First-principles data

PbS (100) with a LiI (100) overlayer, fit 2 by r2SCAN+rVV10 with HSE06 band edges → valence offset (film less substrate) -1.58 eV, conduction offset (film less substrate) 2.94 eV
HfIr (P4/mmm) by WC → density of states within about 0.2 eV of the Fermi level 0.786 states/eV per atom, mean Fermi velocity 5.066 10⁵ m/s
delafossite AgAlO2 (R-3m) by DFT (r2SCAN) → volume 11.0 Å³/atom; vs measured: AgAlO2 (P63/mmc): volume 11.09 Å³/atom (diffraction)
SeO2 (selenium dioxide) (P4_2/mbc, no. 135), +1.5% shear strain between [110] and [001] by SevenNet-0+D3(BJ) (machine-learned potential) → lowest optical phonon at the zone centre (negative if imaginary) 30.40 cm⁻¹
CrCoF7 (I-4, no. 82) by r2SCAN+U+rVV10 → largest atomic moment 3.11 μB, magnetisation 0.00 T, lead of parallel spins over the best other order -84 meV per magnetic atom
Rb2CdZnP2 (P-6m2) by DFT (r2SCAN) → volume 28.3 Å³/atom
C14H17Cl3CuN2O2 (P-1) by r2SCAN+rVV10 → energy above hull 278 meV/atom, cohesive energy 4.57 eV/atom, density 1.67 g/cm³
Al2Y4S (C2/m, no. 12) by DFT (r2SCAN) → net magnetic moment 0.00 μB/atom